[r2SCAN+rVV10] Co5PtTe12 (C2/m, monoclinic): nearest-neighbour Co–Te distance = 2.53 Å, nearest-neighbour Pt–Te distance = 2.67 Å
[r2SCANh] BaAl2SiSe6 (P1, triclinic), biaxially strained by -1.2% in the (010) plane: theoretical smallest valence-to-conduction band gap at the same k-point = 3.479 eV
[DFT-r2SCAN] YAgS2 (Pnma, orthorhombic), (100) face, S termination above Ag: shift of the outer S atoms toward the vacuum, relative to the slab midplane = 0.17 Å
[PBE+D3] CoTiO3 (R-3) (remark: D3 may have made this false; without LO-TO splitting): highest Γ-point phonon frequency = 649 1/cm [measured: highest zone-centre phonon 693 cm⁻¹ (ilmenite, single crystal, 300 K, polarized Raman scattering)]
[DFT-HSE06] Sr2MnGaSe5 (Cmc21, orthorhombic): theoretical band gap = 0.00 eV
[DFT-r2SCAN] TiCoZnAl (F-43m, cubic): stiffness matrix element C11 = 184 GPa, stiffness matrix element C12 = 117 GPa, stiffness matrix element C44 = 110 GPa
[optPBE-vdW] ScMgPt2Al (I-4m2): near-Fermi-level density of states (DOS, window half-width ≈ 0.2 eV) = 0.557 states/eV per atom
[DFT-r2SCAN] Ta4Fe4Si7 (I4/mmm): iron electric field gradient (Vzz) = -2.41 ×10²¹ V/m², EFG asymmetry parameter η at the Fe site = 0.61
[DFT-HSE06] MgHgTeSe (R3m, rhombohedral): theoretical direct band gap = 1.04 eV, theoretical SOC-corrected band gap = 0.74 eV
[r2SCAN with spin–orbit coupling] TlTmSe2 (R-3m, rhombohedral): intrinsic electron or hole concentration at 900 K = 3.8e+16 cm⁻³
[DFT-r2SCAN] Ga2AlN3 (Imm2, orthorhombic): root-mean-square displacement of gallium atoms along a at 298 K = 0.057 Å, square root of the b-axis mean-square displacement of Ga at 298 K = 0.057 Å, root mean square atomic displacement (Ga, ∥ c, 298 K) = 0.057 Å, root-mean-square displacement of aluminum atoms along a at 298 K = 0.057 Å, square root of the b-axis mean-square displacement of Al at 298 K = 0.056 Å, root mean square atomic displacement (Al, ∥ c, 298 K) = 0.057 Å
[DFT-r2SCAN] Ti4Fe8GeSi3 (R-3m): ΔHf = -0.47 eV atom⁻¹
[r2SCANh] BeGa2S4 (I-4, tetragonal): theoretical band gap = 3.93 eV
[r2SCAN+rVV10] Ca6Sn2NCl (Fm-3m): chlorine electric field gradient (Vzz) = 0.00 ×10²¹ V/m²
[DFT-r2SCAN] Am (americium) (P63/mmc, hexagonal): bare intraband plasma frequency ħω_p = 2.42 eV, minimum unscreened plasma energy over polarizations = 2.32 eV, lowest plasmon energy ħω_pl = 8.32 eV, solar absorptivity of the opaque material = 42 %, fraction of daylight transmitted by a 10-nm-thick film = 23 %, hyperbolic bandwidth = 0.00 eV
[r2SCAN+rVV10] amorphous Si0.62Mg0.17Y0.11Al0.1O0.593N0.755 (remark: a learned potential made the glass): κ_min (Cahill-Pohl, 300 K) = 1.4 W/(m K), Cahill–Pohl κ_min(T → ∞) = 1.8 W/(m K), P-wave velocity VP = 7.78 km/s, shear sound velocity = 4.38 km/s
[r2SCAN+rVV10] C14H12InN5O8 (Aea2, orthorhombic), one nitrogen and one oxygen atom with their lattice sites swapped, charge: 0: close anti-site pair energy = 2.05 eV
[DFT-r2SCAN] GdOsRhSi2 (I-4m2, tetragonal): worst-axis resistivity scaling figure of merit ρ0 × λ = 22.3 ×10⁻¹⁶ Ω m²
[DFT-r2SCAN] Cs2KLi2I5 (Pnma, orthorhombic): bulk modulus K = 9 GPa
[DFT-HSE06] NiPTe (Pmn21, orthorhombic): theoretical band gap = 0.00 eV
[DFT-r2SCAN] CaCu5Al2 (Immm): mean Ca Bader volume = 13.6 Å³, mean Cu Bader volume = 17.9 Å³, mean Al Bader volume = 10.9 Å³
[Meep, on r2SCAN+U] V3(P2O7)2 (P21/c, monoclinic): wire-grid extinction ratio (ER) at λ = 365 nm = 1.7 dB, 365 nm transmittance as a wire-grid polarizer = 88 %
[CCSD(T) embedded in RPA+] zinc-blende ZnSe, interstitial F diffusion, 1- charge state (remark: this method missed its lab check): migration barrier in all three dimensions = 1.28 eV
[DFT-r2SCAN] Zr2Ni15Zn2 (R-3m, rhombohedral): magnetic polarization J = 0.25 T, DOS spin polarization at EF = -44 %